Calculated properties

Crystal	Symmetry	System	experiment	Functional	Remark	Result
La3ZnN	P4/mbm	-	-	r²SCAN+rVV10	-	resistivity times mean free path along worst axis 20.0 ×10⁻¹⁶ Ω m²
Mg5In	Cmmm	-	-	DFT-r2SCAN	-	absorption of a small sphere in water (400 to 700 nm) 5.9 μm²/μm³; absorption of a small sphere in water (700 to 1350 nm) 1.4 μm²/μm³
Sn6Al3PtPd5Ni3Hf9Li3	Cm	-	-	DFT-r2SCAN	-	density 10.09 g/cm³
BaSn(PO4)2	C2/m	Sb on Sn's site	-	r²SCAN with HSE06 band edges	-	zero phonon line (hole capture at charge -1) 3.55 eV; relaxation energy (hole capture at charge -1) 1.52 eV; mean phonon energy (hole capture at charge -1) 73 meV; lower bound on the Huang Rhys factor (hole capture at charge -1) 20.7; classical barrier to nonradiative capture (hole capture at charge -1) 0.68 eV; emission peak if radiative (hole capture at charge -1) 2.03 eV
PtAgBa2O6	I4/m	-	-	DFT-r2SCAN	-	states at the Fermi level 0.47 per eV per atom
Zn2Hg5Dy4	P2/m	-	-	r²SCAN+rVV10	-	bulk modulus 75 GPa
Ni2YB2C	I4/mmm	-	C11 = 284 GPa (300 K, time of flight), C12 = 145 GPa (300 K, time of flight), C13 = 125 GPa (300 K, ultrasound)	revPBE	-	isotropic shear modulus 72.6 GPa; isotropic Young's modulus 191 GPa; isotropic Poisson's ratio 0.318; elastic constant C11 268 GPa; elastic constant C12 129 GPa; elastic constant C13 130 GPa
Ir3Rh3Nb2	Pmmm	-	-	DFT-r2SCAN	-	mean Bader charge (Nb) 1.60 e; mean Bader charge (Rh) -0.37 e; mean Bader charge (Ir) -0.69 e
WNbSiGe	Pmm2	-	-	r²SCAN+rVV10	-	calculated band gap 0.00 eV
GaHg2CsTe4	I222	-	-	PBEsol+D3(BJ)	doubtful: it relaxed to a cell whose proportions differ from the given one's by over 8%	mean electron mass 0.14 electron masses
Hg3Ca	P63/mmc	-	-	r²SCAN+rVV10	-	bulk modulus 50 GPa
ordered In0.875Al0.125As	F-43m	V(As), on the 16e position, fractional coordinates 0.88, 0.88, 0.88	-	DD-RSH-CAM	further charges may be stable	transition level above valence band (+1/0) 0.78 eV; transition level below conduction band (+1/0) 0.00 eV
Cu2RuTi3	P4/mmm	-	-	DFT-r2SCAN	-	mean Bader charge (Ti) 1.32 e; mean Bader charge (Ru) -1.55 e; mean Bader charge (Cu) -1.20 e
MoSi2-type Zr2Pd	I4/mmm	-	-	DFT-HSE06	without LO-TO splitting	top optical phonon 238 cm⁻¹
CoSO4	Pnma	(011) slab, top layer O, then half a plane of Co and O	-	r²SCAN+U	-	moment within spheres of topmost atoms (Co) 2.51 μB
Ga4Ru2Y3	C2/m	-	-	DFT-r2SCAN	-	electrons per atom (filled shells, Ga 4p) 2.2; band centre from the Fermi level (filled shells, Ga 4p) -2.70 eV
CoAsO4	C2/m	at 2 GPa	-	HSE06+D3(BJ)	-	calculated smallest direct gap 4.621 eV
Ti2C	P-3m1	-	-	DFT-r2SCAN	-	volume 13.3 Å³ per atom
InTiNi2	Fm-3m	-	-	DFT-r2SCAN	-	volume 13.9 Å³ per atom
Bi4SeTe5	Imm2	-	-	DFT-r2SCAN	-	density of states within about 0.4 eV of the Fermi level 0.577 states/eV per atom
Pd4TaMg3	P4/mmm	-	-	DFT-r2SCAN	-	density of states within about 0.2 eV of the Fermi level 0.425 states/eV per atom
FePt3	I4/mmm	-	FePt3 (Pm-3m): volume = 14.42 Å³/atom (diffraction)	DFT-r2SCAN	-	volume 14.7 Å³ per atom
Au3Mn2	I4/mmm	-	-	DFT-r2SCAN	not the ground state	bulk modulus 128 GPa
Sr2PO3N	Pnma	(001) slab, top layer Sr, then 2 O, from the bulk band edges	-	DFT-HSE06	-	surface electron affinity -1.31 eV
Hf2YN3	P63/mmc	-	-	DFT-r2SCAN	-	shear modulus 151 GPa; Young's modulus 373 GPa
AgZn3C4O12	C2	-	-	DFT-r2SCAN	-	mean phonon frequency 538 cm-1; Debye temperature of the mean phonon frequency 1032 K; widest phonon gap 276 cm-1; zero point energy 100.1 meV/atom; isochoric specific heat at 298 K 0.585 J/(g K)
CeNiAsH2	P63/mmc	-	-	DFT-HSE06	-	calculated band gap 0.00 eV
NiDySb	F-43m	-	a = 6.308 Å (diffraction)	revPBE+D3	-	lattice constant a 6.238 Å
AuRuLa4	Cmmm	-	-	DFT-HSE06	-	density of states within about 0.2 eV of the Fermi level 0.986 states/eV per atom
Sr3Ir4Ga4	I-43m	-	-	PBEsol + SOC	-	plasma energy 2.1 eV; root mean square Fermi speed 0.23 ×10⁶ m/s; coupling weighted logarithmic mean phonon energy 12 meV; coupling weighted root mean square phonon energy 14 meV; lambda times mean square phonon energy 110 meV²; phonon energy below which half of lambda lies 13 meV
Li2CaCeCl8	P-1	-	-	r²SCAN+rVV10 shifted to the HSE06 gap	-	onset of direct absorption at 1 per μm 2.93 eV; calculated onset above band gap 0.17 eV; onset of direct absorption at 10 per μm 3.45 eV; direct absorption at 589 nm 0.00 per μm; efficiency of an ideal solar cell 0.5 μm thick by direct absorption 5.0 %
Ag3Pd6Fe	P21/m	-	-	DFT-r2SCAN	-	net moment 0.46 μB per atom